Simulation summary

barite-type BaSeO$_4$, (100) surface plane, top layer O, then Ba, from the bulk band edges by r2SCAN => E$_{vac}$ − E$_{CBM}$ 1.37 eV
FeCo$_3$ in P2/m by r2SCAN with spin–orbit coupling => net spin magnetization 2.24 T
Sr2ZnRhO6 in P21/c by HSE06 => computed energy gap 1.21 eV
Cs2Rb3LiI6 in C2/m by r2SCAN+rVV10 => cesium electric field gradient (V$_{zz}$) 3.11 ×10²¹ V/m², EFG asymmetry parameter η at the Cs site 0.54, magnitude of the Cs quadrupole coupling constant 0.258 MHz, max. NQR freq. (Cs) 0.054 MHz, lithium electric field gradient (V$_{zz}$) -0.062 ×10²¹ V/m², EFG asymmetry parameter η at the Li site 0.12
Sr$_2$FeReO$_6$ in C2/m by r2SCAN+U => magnetic moment at the Fe site 3.49 μB, magnetic moment at the Re site -0.47 μB
Ba$_2$(C$_3$O$_3$N$_3$)(OCN) in P-1, hole-type charge carriers by HSE06 with spin–orbit coupling (remark: The holes are so heavy that they may hop rather than move in bands, which the calculation assumes) => max. power factor/τ (T = 300 K) 3.0 ×10¹⁰ W/(m K² s), max. power factor/τ (T = 600 K) 3.1 ×10¹⁰ W/(m K² s), max. power factor/τ (T = 900 K) 4.0 ×10¹⁰ W/(m K² s)
chalcopyrite CuAlS$_2$, at the r2SCAN geometry by PBE0 => computed energy gap 3.86 eV; vs measured: band gap 3.46 eV
1T-PtS2 in P-3m1 by SevenNet-0+D3(BJ) (machine-learned potential) => volume per atom 17.4 Å³/atom; vs measured: volume 18.26 Å³/atom (diffraction)
C4H14Br4N2Pb in P-1 by HSE06 => computed energy gap 3.25 eV
amorphous Ni78Hf22 by r2SCAN (remark: a learned potential made the glass) => ρ 11.168 g/cm^3, formation energy E$_f$ -0.281 eV/atom
Zn$_2$SnGeAs$_4$ in I-4 by HSE06 with spin–orbit coupling => 600 K intrinsic carrier concentration 2.2e+15 cm⁻³, 900 K intrinsic carrier concentration 7.5e+16 cm⁻³
LaCo$_2$GeP in I4mm by PBEsol => electron-phonon resistivity at 300 K 27.0 μΩ·cm
IrNiTlCl6 in P312 by HSE06 => computed energy gap 3.34 eV
Hf$_2$ON$_2$ in Cc by HSE06 => computed smallest direct band-gap energy E$_g$,dir 3.58 eV, computed E$_g$ (with SOC) 3.54 eV, computed smallest same-k valence-to-conduction gap with SOC 3.54 eV
Li2Mg2RuPdSn2 in P-4m2 by r2SCAN => mean Li Bader volume 3.4 Å^3, mean Mg Bader volume 6.3 Å^3, mean Ru Bader volume 29.1 Å^3, mean Pd Bader volume 28.2 Å^3, mean Sn Bader volume 27.8 Å^3
ZrIn2 in I41/amd, (116) surface, ending in ZrIn2 over ZrIn2 by r2SCAN => Δz of surface Zr (positive away from the slab center) -0.18 angstrom